DFT results

| Crystal | Space group | Case | Theory | Remark | Result | observed |
|---|---|---|---|---|---|---|
| zinc-blende boron monophosphide | - | P = 3 GPa | DFT (PBEsol) | without LO-TO splitting | maximum zone-center phonon frequency (no LO-TO splitting) 824 1/cm | BP (zinc blende, F-43m) at ambient pressure: highest zone-centre phonon = 794 cm⁻¹ (300 K, Raman scattering) |
| MgTiMo2O6 | Imm2 | - | DFT (r2SCAN) | - | enthalpy of formation -2.29 eV per atom | - |
| InScN2 | Cm | (010) surface, 8.9 Å film | rev-vdW-DF2 | doubtful: it includes the strain energy of another functional's geometry | surface energy γ 1.64 J/m^2 | - |
| cubic copper ditelluride (CuTe2) | Pa-3 | - | DFT (r2SCAN) | - | magnetization M 0.00 Bohr magnetons per atom | - |
| monoclinic LiMn2Ga2As4 | C2 | - | DFT (r2SCAN) | - | density 4.74 g/cc; cohesive energy 3.19 eV per atom; density of states at the Fermi energy 0.24 per eV per atom | - |
| ZrTcSi | P-62m | - | PBEsol with the coupling to phonons | - | Sommerfeld coefficient 2.27 mJ/(mol K²) | - |
| Li3In | Fm-3m | - | PBEsol with the coupling to phonons | - | Sommerfeld coefficient 5.68 mJ/(mol K²) | - |
| AgBiO2 | R-3m | - | DFT (r2SCAN) | - | density 7.88 g/cc; cohesive energy 3.47 eV per atom | - |
| cubic sodium hydride (NaH) | Fm-3m | - | DFT (PBE) | - | calculated smallest valence-to-conduction band separation at the same k-point 4.62 eV | - |
| tetragonal Ca3Cu2O4Br2 | I4/mmm | - | r2SCAN+rVV10 | - | enthalpy of formation -2.15 eV per atom | - |
| orthorhombic MgZnO2 | Pmc21 | - | r2SCAN, averaged at 300 K | - | avg. m_h* 2.86 mₑ | - |
| triclinic Ca2HgTeO6 | P-1 | - | DFT (r2SCAN) | - | elastic shear modulus 38 GPa; tensile modulus 99 GPa | - |